DFT results

With PET-OMat, Reuss's bound at 300 K, on a structure that the potential relaxed and DFT didn't, we obtain for tungsten tetraboride (space group P6_3/mmc) a bulk modulus B of 262 GPa. In the lab, WB4 (hexagonal hP10, P63/mmc) shows a bulk modulus of 262.5 GPa (single crystal, 295 K, single-crystal X-ray diffraction under pressure to 54 GPa).
Calculations on the Mo-Ir-Al compound MoIr2Al8 (space group Immm) with r2SCAN yield a bulk modulus B of 160 GPa.